Calculated properties

We ran HSE06@PBE on cubic strontium fluoride in Fm-3m and found that its computed direct gap Eg,dir is 9.207 eV. When fluorite CdF2 in Fm-3m (+1.6% biaxial strain in the (001) plane) is calculated with HSE06@PBE, the computed direct gap Eg,dir is 5.519 eV. In the lab, unstrained CdF2 (Fm-3m) shows a smallest direct gap of 8.7 eV. When NaCl-type sodium iodide is calculated with HSE06@PBE, the computed direct gap Eg,dir is 4.630 eV. Measurements on it find a band gap of 5.8 eV. When ordered In0.5Ga0.5Se in Cm is calculated with HSE06@PBE, the computed direct gap Eg,dir is 1.122 eV. We ran B3LYP on YScGaN3 in P3m1 and found that its computed direct gap Eg,dir is 3.401 eV. We ran PBEsol on a sheet of ZrS2 (on the lattice of ZrSe2) and found that its computed direct gap Eg,dir is 1.644 eV. When NiSi3P4 in I-42m ((001) plane strained biaxially by +1%) is calculated with r²SCAN, the computed direct gap Eg,dir is 0.602 eV. We ran HSE06 on delafossite CuRhO2 in R-3m and found that its computed direct gap Eg,dir is 3.005 eV. When lanthanum iodide (LaI3) in P63/m is calculated with PBEsol, the computed direct gap Eg,dir is 2.183 eV. We ran PBE on Ca2ZnN2 in I4/mmm ((001) plane strained biaxially by +1.6%) and found that its computed direct gap Eg,dir is 1.037 eV. As measured, unstrained Ca2ZnN2 (crystalline Ca2ZnN2, I4/mmm) has a smallest direct gap of 1.9 eV (powder). We ran optB88-vdW on B3N2P in I-4m2 and found that its computed direct gap Eg,dir is 1.853 eV. When zinc-blende gallium phosphide ((001) plane strained biaxially by +1%, remaining dimensions unchanged) is calculated with GW (G₀W₀@PBEsol), the computed direct gap Eg,dir is 2.522 eV. Experimentally, unstrained GaP (zincblende, F-43m) has a smallest direct gap of 2.78 eV (300 K, at zone centre). When ordered Sn0.2Si0.8C in Imm2 ((001) plane strained biaxially by -4.5%) is calculated with HSE06@PBE, the computed direct gap Eg,dir is 1.954 eV. We ran LDA on wurtzite gallium nitride in P63mc and found that its computed direct gap Eg,dir is 1.948 eV. In the lab, it shows a band gap of 3.39 eV (2H, direct). When a sheet of WSeTe (two layers, turned 180°, Te over W) is calculated with SCAN, the computed direct gap Eg,dir is 0.826 eV. We ran r²SCAN on Ge2Sb2S5 in Cm (-0.8% [001] uniaxial strain) and found that its computed direct gap Eg,dir is 0.426 eV.